Computed values

We ran r²SCAN on Ca3IrZn in #14 and found that its DOS(EF) is 0.65 per eV per atom.
When a B_Ge center in spinel magnesium orthogermanate (on 1 of 8 sublattice sites) is calculated with MS-B86bl, the net magnetic moment of the simulation cell (spin only) is 1 μB and the largest single-site spin moment (m_max) is 0.183 μB.
When Sr2CoPdO4 in #139 is calculated with r2SCAN+U, the maximum on-site magnetic moment is 2.43 μB, the μ_0M_s is 0.00 T and the E(lowest non-FM order) − E(FM) is -33 meV per magnetic atom.
We ran r²SCAN on Mg2WMoN4 in #187 and found that its first-order pressure coefficient of the electronic gap is 9.4 meV/GPa, its computed volume deformation potential of the band gap aV is -2.53 eV, its computed dE_g^dir/d ln V is -0.76 eV and its bulk modulus −V(∂P/∂V) is 270 GPa.
We ran r2SCAN+rVV10 on a-Si17.5Al9Zn8.2Ba4.3O61 (remark: a learned potential made the glass; this method failed its lab check; its conductivities tend to be low) and found that its κAF(100 K) is 0.374 W m⁻¹ K⁻¹, its κAF(150 K) is 0.502 W m⁻¹ K⁻¹, its κAF(200 K) is 0.590 W m⁻¹ K⁻¹, its κAF(250 K) is 0.653 W m⁻¹ K⁻¹, its κAF(400 K) is 0.765 W m⁻¹ K⁻¹ and its κAF(500 K) is 0.804 W m⁻¹ K⁻¹.
We ran r2SCAN shifted to the HSE06 gap on Ag2AlBSe4 in I-4 and found that its computed absorption threshold measured from the band-gap energy is 0.25 eV, its photon energy hν at the 10 per micron onset of direct absorption is 3.49 eV, its absorption coefficient at 589 nm from direct transitions is 0.00 per μm and its ideal solar cell efficiency for a 0.5 μm thick absorber with direct absorption only is 10.5 %.
We ran HSE on Ca2BiF in #129 and found that its computed lowest direct bandgap is 1.70 eV, its computed band gap in the presence of spin-orbit coupling is 0.93 eV and its computed min. direct gap (incl. SOC) is 1.11 eV.
When Co4Rh4Si in #139 is calculated with r²SCAN, the maximum on-site magnetic moment is 2.08 μB, the μ_0M_s is 1.06 T, the magnitude of the spin polarisation of the Fermi-level density of states is 50 % and the E(lowest non-FM order) − E(FM) is 88 meV per magnetic atom.
We ran HSE06 with spin–orbit coupling on electrons in HgZnTe2 in Cm and found that its thermopower at 600 K for a doping level of 1e+18 cm⁻³ is -246 μV K⁻¹ and its thermopower at 600 K for a doping level of 1e+19 cm⁻³ is -96 μV K⁻¹.
When MgCoRuSn in #216 is calculated with r²SCAN, the tin 5p occupation number per atom is 3.1 and the tin 5p band centre (filled states only, Fermi level at zero) is -3.88 eV.
We ran r2SCAN+rVV10 on TeSeF in #2 and found that its elastic constant C44 is 9.4 GPa, its elastic constant C55 is 10.7 GPa, its elastic constant C66 is 25.0 GPa, its elastic constant C14 is -4.2 GPa, its elastic constant C15 is -2.2 GPa and its elastic constant C16 is -7.3 GPa.
When Mo_In-V_In in cubic diindium trioxide is calculated with PBE0 (remark: the host may rearrange around Mo_In–v_In(+3)), the (+3/0) transition level above the valence band is 1.59 eV.
When Cu3Co4Ru in #8 is calculated with GGA-PBEsol, the calculated density is 9.757 g/cm^3, the mean NN distance is 2.433 Å, the lattice parameter a is 16.49 Å, the cell length b is 2.495 Å, the c is 4.388 Å and the β (conventional cell) is 96.26 deg.
We ran r²SCAN on CaRh2P2 in #154 and found that its rhodium 4d occupation number per atom is 8.3, its occupied Rh 4d band center relative to the valence band maximum is -3.42 eV, its phosphorus 3p occupation number per atom is 3.7 and its occupied P 3p band center relative to the valence band maximum is -4.35 eV.
When Bi2Sn3S6 in #12 is calculated with r2SCAN+rVV10, the sulfur 3p occupation number per atom is 4.6 and the occupied S 3p band center relative to the valence band maximum is -3.42 eV.
We ran HSE on Sr2SnO4 in P21/c (+0.8% uniaxial strain along [010]) and found that its computed band gap Eg is 4.1 eV. Experiment gives unstrained Sr2SnO4 (Cmce) an optical gap of 4.6 eV (roughly, at an unstated temperature, by optical absorption).
When manganese aluminum in #63 is calculated with HSE, the atomic volume is 16 Å^3/atom.
We ran GGA-PBEsol on NaInSe2 in #164 and found that its atomic volume is 24 Å^3/atom. As measured, NaInSe2 (R-3m) has a volume of 23.79 Å³/atom (diffraction).
We ran r²SCAN on Tl2Zr(AsO4)2 in #147 and found that its rigidity modulus is 10.4 GPa, its E is 28.7 GPa, its ν is 0.38, its calculated density is 5.51 g/cm^3, its bulk modulus −V(∂P/∂V) is 38.2 GPa and its AU is 5.4.
When SrMgH4 in #36 is calculated with r²SCAN, the Sr RMS displacement per axis at 0 K is 0.047 Å, the Mg RMS displacement per axis at 0 K is 0.058 Å and the H RMS displacement per axis at 0 K is 0.147 Å.
When NaAlW2O8 in C2/c is calculated with r²SCAN, the K0 is 44 GPa.
When Be5Se2Te3 in I-4m2 is calculated with GGA-PBEsol, the lowest zone-center optical phonon frequency (negative if imaginary) is 68.56 cm⁻¹, the orientationally averaged electronic relative permittivity εr,∞ is 7.056, the long-wavelength refractive index n∞ averaged over polarisation directions is 2.656 and the optical birefringence (extraordinary minus ordinary) is -0.004.
When ordered Mg0.75Zn0.25Se in #215 is calculated with GGA-PBEsol, the static dielectric constant κ is 8.
When CeTiSbO6 in #149 is calculated with r2SCAN+U, the energy above the convex hull is 0.0 meV/atom and the calculated density is 5.56 g/cm^3.
When LiSi2B in #137 is calculated with GGA-PBEsol, the calculated density is 2.41 g/cm^3 and the signed distance to the hull of all other phases (positive above) is -12 meV/atom.
When LiDyO2 in #62 is calculated with r²SCAN, the Li RMS displacement per axis at 0 K is 0.083 Å, the Dy RMS displacement per axis at 0 K is 0.030 Å and the O RMS displacement per axis at 0 K is 0.055 Å.
We ran r²SCAN on Li3GdP2 in P-3m1 (at 300 K) and found that its wavenumber below which vibrational modes carry 50% of the heat current is 56 cm⁻¹ and its wavenumber below which vibrational modes carry 90% of the heat current is 219 cm⁻¹.
When LaCoGa2Bi in #123 is calculated with HSEsol, the computed band gap Eg is 0.0 eV.
When Bi2CuRhO6 in #14 is calculated with r2SCAN+U, the DOS(EF) (with SOC) is 0.30 per eV per atom.
When amorphous Ta71Ti23Ba6 oxide is calculated with r2SCAN+rVV10 (remark: a learned potential made the glass), the high-frequency relative permittivity (ε∞) is 4.38 and the εs is 19.7.
When a (111) slab of LaNi2Al3 in #63 (NiAl2 termination above Al) is calculated with r²SCAN, the outward displacement of the outermost Ni atoms relative to the slab centre is -0.11 Å and the outward displacement of the outermost Al atoms relative to the slab centre is -0.01 Å.
When TiSn3O8 in #71 is calculated with r²SCAN, the formation energy per atom is -2.2 eV/atom.